Measurements on LiBO2 (P21/c) find a volume of 9.26 Å³/atom (diffraction). DFT-HSE06 predicts that LiBO2 (P2_1) has a volume of 9.6 Å³/atom. r2SCAN+U gives KCrCl3 (Pbam) a volume of 24.6 Å³/atom. DFT-r2SCAN predicts that Hf2Tc3Ir (P6_3/mmc) has a volume of 16.6 Å³/atom. DFT-PBEsol predicts that RuCuAl2 (P4/mmm) has a volume of 13.1 Å³/atom. HSEsol gives Ba3Ge7S17 (P1) a volume of 24.7 Å³/atom. DFT-PBE predicts that TiNbSi4 (F222) (-1.6% uniaxial strain along [100]) has a volume of 14.3 Å³/atom. DFT-r2SCAN predicts that Ga2GeS5 (C2) has a volume of 22.6 Å³/atom. rev-vdW-DF2 gives TlBiTe2 (R-3m) a volume of 36.2 Å³/atom. In experiments on AuIn2 (Fm-3m) at ambient pressure, the volume is 22.91 Å³/atom (diffraction). optB88-vdW gives AuIn2 (Fm-3m) (at 4 GPa) a volume of 23.6 Å³/atom. Measurements on Pt (Fm-3m) find a volume of 15.08 Å³/atom (diffraction). DFT-PBE predicts that Pt (Fm-3m) has a volume of 15.6 Å³/atom. DFT-r2SCAN gives BaReO3 (C2/m) a volume of 17.2 Å³/atom. DFT-r2SCAN predicts that YIrSe3 (Cmcm) has a volume of 20.6 Å³/atom. r2SCAN+rVV10 gives LiAgO2 (P2_1/c) a volume of 11.0 Å³/atom. DFT-r2SCAN predicts that Y2Pt2Pb (P4/mbm) has a volume of 22.5 Å³/atom. When Ca2Nb2O7 (P21) is measured, the volume is 12.75 Å³/atom (diffraction). r2SCAN+rVV10 gives Ca2Nb2O7 (P2_1) a volume of 12.6 Å³/atom. Experimentally, BaGa2H2 (P-3m1) has a volume of 17.40 Å³/atom (diffraction). DFT-PBEsol gives BaGa2H2 (P-3m1) a volume of 16.6 Å³/atom. DFT-r2SCAN predicts that Na4VO4 (P-1) has a volume of 13.6 Å³/atom. DFT-r2SCAN gives Cs2HfSe2S (Cmcm) a volume of 36.7 Å³/atom. Experiment gives MgF2 (P42/mnm) at ambient pressure a volume of 10.87 Å³/atom (diffraction). DFT-PBEsol gives rutile MgF2 (P42/mnm) (at 9 GPa) a volume of 10.1 Å³/atom. When GeO2 (P42/mnm) at ambient pressure is measured, the volume is 9.23 Å³/atom (diffraction). rigid-ion Morse (force field) gives rutile GeO2 (P42/mnm) (at 4 GPa) a volume of 9.3 Å³/atom. DFT-r2SCAN predicts that KBi(CO3)2 (R-3) has a volume of 14.8 Å³/atom. PET-OMat-S (machine-learned potential) gives NbWMo2 (Cmmm) a volume of 16.4 Å³/atom. DFT-r2SCAN gives URhC2 (Pmmn) a volume of 12.7 Å³/atom. DFT (LDA) gives Nowotny–Juza LiZnAs (-1% biaxial strain in the (001) plane) a volume of 16.1 Å³/atom. r2SCAN+rVV10 predicts that Ge5Te2 (P-4m2) has a volume of 27.1 Å³/atom. r2SCAN+rVV10 gives CsAgAu2S2 (C2/m) a volume of 27.9 Å³/atom. When Co3O4 (Fd-3m) is measured, the volume is 9.37 Å³/atom (diffraction). DFT-PBE gives Co3O4 (Fd-3m) a volume of 9.5 Å³/atom. DFT-r2SCAN predicts that LiBe2BS4 (I-42m) has a volume of 14.6 Å³/atom. DFT-r2SCAN predicts that HfCuAl (Imma) has a volume of 15.8 Å³/atom. DFT (LDA) gives BeTaSi (P63/mmc) a volume of 12.3 Å³/atom. DFT-r2SCAN gives Ta2RhIrSn2 (F-43m) a volume of 19.6 Å³/atom. DFT-r2SCAN gives MgZnSbN3 (Cc) a volume of 13.2 Å³/atom.